At the HSE06+D3 level, trigonal IrSF (P3m1, no. 156) shows a cell parameter a of 3.344 Å, a cell parameter along the c axis of 4.885 Å, a mass density of 8.537 g cm⁻³ and a mean nearest-neighbour distance of 2.247 Å.
At the revPBE+D3 level, helvine (Be3Mn4Si3O12S) (remark: D3 may have made this false) shows a cell parameter a of 8.241 Å. In experiments on it, a = 8.294 Å (helvine).
At the HSE06 level, rhombohedral ordered Hg0.125Cd0.375Zn0.5Te (R3m, no. 160) shows a cell parameter a of 8.970 Å, a cell parameter along the c axis of 22.10 Å, a mass density of 5.888 g cm⁻³, a mean nearest-neighbour distance of 2.707 Å, a minimum distance from Zn to its nearest neighbors of 2.655 Å and a longest Zn bond length in the first coordination shell of 2.717 Å.
According to revPBE, monoclinic In4(P2S6)3 (P2_1/c, no. 14) (remark: it relaxed far from the starting structure) has a cell parameter a of 9.391 Å, a unit-cell edge length b of 10.819 Å, a cell parameter along the c axis of 18.828 Å and a crystallographic angle β of 105.45 degrees.
At the r2SCAN+D3(BJ) level, C6H14N4O4S2 (P-1) shows a cell parameter a of 5.988 Å, a unit-cell edge length b of 7.355 Å, a cell parameter along the c axis of 8.391 Å, a mass density of 1.493 g cm⁻³ and a mean nearest-neighbour distance of 1.147 Å. Experimentally, C6H14N4O4S2 (P-1) has a = 6.101, b = 7.645, c = 8.446 Å (single crystal, 300 K, single-crystal X-ray diffraction, on the paper's own axes).
At the optB86b-vdW level, spinel MnV2O4 shows a cell parameter a of 8.405 Å. In experiments on MnV2O4 (Fd-3m), a = 8.52 Å (diffraction).
At the r2SCANh level, monoclinic Na2CdGe2Se6 (Cc, no. 9) shows a cell parameter a of 7.655 Å, a unit-cell edge length b of 13.275 Å, a cell parameter along the c axis of 12.202 Å and a crystallographic angle β of 98.63 degrees.
At the r²SCAN level, Ga2BN3 (Imm2) shows a cell parameter a of 2.959 Å, a unit-cell edge length b of 8.888 Å, a cell parameter along the c axis of 4.275 Å, a mass density of 5.680 g cm⁻³, a mean nearest-neighbour distance of 1.706 Å and a minimum distance from N to its nearest neighbors of 1.553 Å.